## BaPdHgGa [R3m]
r2SCAN+SOC results
average volume per atom: 26.0 A^3/atom

## In5Ga2P5As2 [R3m], +1.5% (0001) biaxial strain
PET-MAD-S 1.6 (machine-learned potential) results
average volume per atom: 25.4 A^3/atom

## MnSiO3 [P21/c]
AM05 results
average volume per atom: 11.8 A^3/atom
measured: volume 11.39 Å³/atom (diffraction)

## HfZr2SeS5 [Cm]
rVV10 results
average volume per atom: 23.5 A^3/atom

## Cs2TlAs [Amm2]
HSE06 results
average volume per atom: 44.9 A^3/atom

## CaLaVMoO6 [P2_1]
r2SCAN results
average volume per atom: 12.0 A^3/atom

## zinc-blende GaSb [F-43m]
r2SCAN+rVV10 results
average volume per atom: 28.4 A^3/atom

## Y4Bi3P [Cmmm]
r2SCAN+rVV10 results
average volume per atom: 28.9 A^3/atom